First-principles data

Formula & Space group & System & Theory & Remark & Result & measured \\
\hline
NiAs on InP(001) & - & - & r²SCAN & - & interface energy 0.86 J/m^2 & - \\
sulvanite-type copper tantalum sulfide & - & substitutional chlorine on the sulfur site (Cl_S) & r²SCAN with HSE06 band edges & - & (+/0) defect level above the top of the valence band 1.93 eV; (+/0) defect level below the bottom of the conduction band 0.99 eV; (0/-) defect level above the top of the valence band 2.65 eV; (0/-) defect level below the bottom of the conduction band 0.27 eV & - \\
rhombohedral ScSb3S6 & R-3 & - & HSE06 & with a gap too narrow to bar tunnelling & NMOS DIBL 192 mV/V; sub-threshold swing S of the n-type device 89 mV per decade & - \\
tetragonal PbTiO3 & P4mm & +3% biaxial strain in the (100) plane & PBEsol & - & lowest zone-center optical phonon frequency (negative if imaginary) 90.95 cm-1; mean κ_lat (T = 300 K) 3.873 W m⁻¹ K⁻¹; κ_L (⊥ c, 300 K) 4.572 W m⁻¹ K⁻¹; lattice thermal conductivity κ_L along c at 300 K 2.476 W m⁻¹ K⁻¹; Tr(κ_L)/3 at 300 K with zero isotopic mass variance 3.881 W m⁻¹ K⁻¹ & unstrained PbTiO3 (P4mm): thermal conductivity 5.03 W/(m K) (300 K), thermal conductivity 2 W/(m K) (single crystal) \\
triclinic Ag3Cu3P2S8 & P1 & substitutional chlorine on the sulfur site (Cl_S), site 1a at 0.4 0.5 0.78 & r²SCAN with HSE06 band edges & - & ZPL energy for hole capture by the -1 charge state 1.17 eV; lattice relaxation energy for hole capture by the -1 charge state 0.28 eV; mean phonon energy ħω for hole capture at q = -1 26 meV; lower bound on the Huang–Rhys factor S for hole capture in charge state -1 11.1; classical hole capture barrier (q = -1) 0.69 eV; photoluminescence peak energy for radiative recombination of a valence-band hole with the defect in charge state -1 0.88 eV & - \\
orthorhombic AuPO3 & Pmma & - & r²SCAN+rVV10 & - & volume per atom 13.2 Å^3/atom & - \\
tetragonal Ba2HfO4 & I4/mmm & substitutional nitrogen on the oxygen site (N_O), site 4c at 0 0.5 0 & r²SCAN with HSE06 band edges & - & (0/-) defect level above the top of the valence band 1.96 eV; (0/-) defect level below the bottom of the conduction band 2.89 eV & - \\
tetragonal La2MgCu4Si3 & P-4m2 & - & r²SCAN & - & plasma frequency 4.10 eV; rms band velocity at the Fermi level 5.36 ×10⁵ m/s; ρ·λ 16.7 ×10⁻¹⁶ Ω m²; smallest principal plasma frequency 3.57 eV; largest principal value of ω_p 4.35 eV; ρ × λ (best axis) 14.4 ×10⁻¹⁶ Ω m² & - \\
rhombohedral ordered Mg0.5Hg0.5Te & R3m & - & r²SCANh & - & theoretical electronic band gap 1.07 eV & - \\
monoclinic KAgF5 & C2/m & - & r²SCAN & - & V_zz(K) 1.34 ×10²¹ V/m²; quadrupole asymmetry parameter for potassium 0.93; magnitude of the K quadrupole coupling constant 1.95 MHz; K NQR frequency ν_NQR (highest line) 1.11 MHz; V_zz(Ag) -6.37 ×10²¹ V/m²; quadrupole asymmetry parameter for silver 0.17 & - \\
triclinic In4Sn3O12(100)/rhombohedral CaCO3(21-34) & - & - & r²SCAN+rVV10 with HSE06 band edges & - & VBM of the film relative to the substrate 0.36 eV; CBM of the film relative to the substrate -3.99 eV & - \\
orthorhombic Y5Ge4 & Cmce & XPS Y 3d signal, reference: yttrium, in space group 194 & r²SCAN & - & XPS binding energy referenced to E_F 155.95 eV; BE shift 0.15 eV; initial-state contribution to the core-level shift -0.10 eV; final-state contribution to the CLS 0.24 eV & - \\
trigonal BiTeI (bismuth telluroiodide) & P3m1 & - & HSE06 with spin–orbit coupling & - & intrinsic Seebeck coefficient at 300 K -136 μV K⁻¹; intrinsic Seebeck coefficient at 600 K -91 μV K⁻¹; intrinsic Seebeck coefficient at 900 K -75 μV K⁻¹ & - \\
rhombohedral La3Pd2Pt7 & R-3m & - & r²SCAN & - & DOS at the Fermi level (SOC included) 0.70 per eV per atom & - \\
rhombohedral Y8Ge3Se3S & R-3m & - & r²SCAN+rVV10 & - & Y-4d N(E_F) per eV per Y atom 0.53; Ge-4s N(E_F) per eV per Ge atom 0.001; Ge-4p N(E_F) per eV per Ge atom 0.11; Se-4p N(E_F) per eV per Se atom 0.046; S-3p N(E_F) per eV per S atom 0.017 & - \\
KIrS2 & R3m & (11-20) surface, 5.5 Å film & PBEsol & - & WF 3.47 eV & - \\